First-principles data

HSE06 predicts that Sr2NiGe (R3m) has an electronic density of states near the Fermi level (within about 0.4 eV) of 0.609 states/eV per atom.

r²SCAN+D3(BJ)+SOC predicts that Si substituting for C (site 1 of 2) in Hf4C3O (Cmmm) (1 in 12) has an electronic density of states near the Fermi level (within about 0.4 eV) of 0.222 states/eV per atom.

PBEsol predicts that Sr2Mg2ZnAu3Al4 (No. 8) (in the Sr2Mg2ZnAu3Ga4 lattice) (remark: doubtful) has an electronic density of states near the Fermi level (within about 0.4 eV) of 0.379 states/eV per atom.

HISS predicts that the point defect Mn_Ir in Mg4IrPtSn2 (No. 187) (1 out of 4) has an electronic density of states near the Fermi level (within about 0.4 eV) of 0.221 states/eV per atom, a spin polarization near the Fermi level of -21.16 % and a maximum site-projected spin moment of 4.279 μ_B.

r²SCAN+rVV10 predicts that HfNi2Si2 (No. 139) has an electronic density of states near the Fermi level (within about 0.4 eV) of 0.538 states/eV per atom.

r2SCAN gives Ti2TaMoC3 (No. 2) (P-1 chemical order, 60% hetero-pairs) an electronic density of states near the Fermi level (within about 0.4 eV) of 0.399 states/eV per atom and a relative energy vs. the P-1 ordering with 80% heteroatomic pairs of -5.565 meV atom⁻¹.

PBEsol predicts that Sn5GeSi3C3 (No. 8) (+2% equibiaxial strain in (010), other strain components zero) has an electronic density of states near the Fermi level (within about 0.4 eV) of 0.147 states/eV per atom, a strain energy of 10.29 meV atom⁻¹ and an average in-plane normal stress (+ tensile, − compressive) of 3.862 GPa.

PBEsol predicts that Hf2FeCoAl8 (I4/mmm) has an electronic density of states near the Fermi level (within about 0.4 eV) of 0.397 states/eV per atom, a spin polarization near the Fermi level of 6.94 % and a maximum site-projected spin moment of 0.825 μ_B.

N12 gives L10 CoNi (P4/mmm) an electronic density of states near the Fermi level (within about 0.4 eV) of 1.239 states/eV per atom, a spin polarization near the Fermi level of -69.16 % and a maximum site-projected spin moment of 1.592 μ_B. In experiments on CoNi (alloy, Fm-3m), the ordered moment is 1.8 μB (for Co, neutron diffuse scattering).

LDA gives Co2Pt3Cu (No. 123) an electronic density of states near the Fermi level (within about 0.4 eV) of 1.067 states/eV per atom, a spin polarization near the Fermi level of -45.35 % and a maximum site-projected spin moment of 1.849 μ_B.

r²SCAN+SOC predicts that the point defect V_Zn (q = 0) (8-fold site) in Ca2AgZn5 (No. 11) (32-atom simulation cell) has an electronic density of states near the Fermi level (within about 0.4 eV) of 0.455 states/eV per atom.

PBEsol gives Hg substituting for Ga in MnGa4 (R-3m) (1 in 24) an electronic density of states near the Fermi level (within about 0.4 eV) of 0.372 states/eV per atom, a total magnetization of the cell of 0.000 μ_B and a maximum site-projected spin moment of 1.013 μ_B.

BEEF-vdW predicts that Co5NiGe2Si4 (No. 25) has an electronic density of states near the Fermi level (within about 0.4 eV) of 0.599 states/eV per atom, a spin polarization near the Fermi level of -28.57 % and a maximum site-projected spin moment of 0.651 μ_B.

optB86b-vdW gives the point defect Na_Ca in Ca2RuZn3 (No. 166) (1 out of 8) an electronic density of states near the Fermi level (within about 0.4 eV) of 0.478 states/eV per atom.

HSE06 gives Mn substituting for Fe in cubic perovskite SrFeO3 (Pm-3m) (1 in 8) (remark: doubtful: the cell isn't fully relaxed) an electronic density of states near the Fermi level (within about 0.4 eV) of 0.077 states/eV per atom, a spin polarization near the Fermi level of 81.39 %, a total magnetization of the cell of 31 μ_B and a maximum site-projected spin moment of 3.843 μ_B.

rVV10 predicts that Ca3As2P (P-62m) (+1.5% uniaxial strain along [0001]) has an electronic density of states near the Fermi level (within about 0.4 eV) of 0.097 states/eV per atom.